DFT results

1. VMo2P3 in P-6m2: r2SCAN volume 14.0 Å³ per atom
2. MgZn2O3 in I-4m2, -1% biaxial strain in the (100) plane: rigid-ion Morse (force field) volume 11.7 Å³ per atom
3. HgV2O6 in C2/m: r2SCAN volume 13.3 Å³ per atom [experimental value: HgV2O6 (Pbca): volume = 11.81 Å³/atom (diffraction)]
4. Li<sub>5</sub>Ti<sub>3</sub>Ge<sub>2</sub>O<sub>5</sub>(BO<sub>3</sub>)<sub>5</sub> in P2<sub>1</sub>/m, no. 11: r2SCAN volume 9.4 Å³ per atom
5. BAlPSb in P3m1, no. 156: PBEsol volume 19.3 Å³ per atom
6. SrPdPt4 in P-6m2: PBE volume 19.0 Å³ per atom
7. chalcopyrite CuGaSe<sub>2</sub>: LDA volume 21.0 Å³ per atom [experimental value: volume = 21.76 Å³/atom (293 K, diffraction)]
8. TiS in P-6m2, no. 187: PBEsol volume 14.3 Å³ per atom [experimental value: TiS (R-3m): volume = 14.86 Å³/atom (diffraction)]
9. rutile GeO2 in P42/mnm, -0.75% biaxial strain in the (001) plane: PET-OMat-S+D3(BJ) (machine-learned potential) volume 9.5 Å³ per atom [experimental value: unstrained GeO2 (P42/mnm): volume = 9.21 Å³/atom (diffraction)]
10. CdHgS2 in P3m1, at 2 GPa: r2SCAN volume 25.0 Å³ per atom
11. Mg2TeI2 in Ibam: r2SCAN volume 36.9 Å³ per atom
12. Ni5Be3 in P4/mmm: r2SCAN volume 9.1 Å³ per atom
13. alpha-B, -0.8% biaxial strain parallel to (10-10): PBEsol volume 7.1 Å³ per atom [experimental value: unstrained B (R-3m): volume = 7.32 Å³/atom (diffraction)]
14. Pb<sub>3</sub>GeO<sub>8</sub> in Immm, no. 71: PET-OMAD-S (machine-learned potential) volume 13.0 Å³ per atom
15. KBaCu4As4 in Cmmm: r2SCAN+rVV10 volume 19.2 Å³ per atom
16. AlBN<sub>2</sub> in R3m, no. 160, -2% biaxial strain parallel to (11-20): PET-OMAD-S (machine-learned potential) volume 8.0 Å³ per atom
17. PaIr<sub>3</sub> in Pm-3m, no. 221: r2SCAN volume 16.8 Å³ per atom [experimental value: volume = 16.57 Å³/atom (diffraction)]
18. fcc Zr: PET-OMAD-S (machine-learned potential) volume 22.2 Å³ per atom [experimental value: Zr (Im-3m): volume = 23.72 Å³/atom (diffraction)]
19. Mn<sub>3</sub>BiN in P-4m2, no. 115: r2SCAN volume 15.7 Å³ per atom
20. K<sub>3</sub>AlSb<sub>2</sub> in Ibam, no. 72: r2SCAN+rVV10 volume 36.9 Å³ per atom
21. AlB2-type NbB2 in P6/mmm, at 4 GPa: r2SCAN volume 9.1 Å³ per atom
22. cubic perovskite CsCdBr3 in Pm-3m: MACE-MPA-0 (machine-learned potential) volume 36.0 Å³ per atom [experimental value: volume = 30.28 Å³/atom (diffraction)]
23. In in I4/mmm: r2SCAN volume 26.3 Å³ per atom [experimental value: volume = 26.02 Å³/atom (diffraction)]
24. CdCN<sub>2</sub> in R-3m, no. 166: r2SCAN volume 13.3 Å³ per atom [experimental value: volume = 13.10 Å³/atom (diffraction)]
25. D022 VAl3 in I4/mmm, +3% uniaxial strain along [110]: PBEsol volume 14.7 Å³ per atom
26. CsLiPtSe<sub>3</sub> in C2/m, no. 12: PBE volume 28.1 Å³ per atom
27. IrAl<sub>3</sub> in P6<sub>3</sub>/mmc, no. 194, -4.5% biaxial strain parallel to (0001): r2SCAN+SOC volume 14.1 Å³ per atom
28. ZnTe, +1% biaxial strain parallel to (111): bond-order (force field) volume 27.7 Å³ per atom [experimental value: unstrained ZnTe (F-43m): volume = 28.22 Å³/atom (diffraction)]
29. ZnPtO<sub>3</sub> in R-3, no. 148: r2SCAN volume 10.8 Å³ per atom
30. TcAuAl2 in P4/mmm: r2SCAN volume 14.5 Å³ per atom
31. perovskite-type Sc<sub>3</sub>InB: PBE volume 20.6 Å³ per atom [experimental value: volume = 18.96 Å³/atom (diffraction)]
32. Zn<sub>2</sub>SeS in Cm, no. 8: SevenNet-l3i5 (machine-learned potential) volume 22.0 Å³ per atom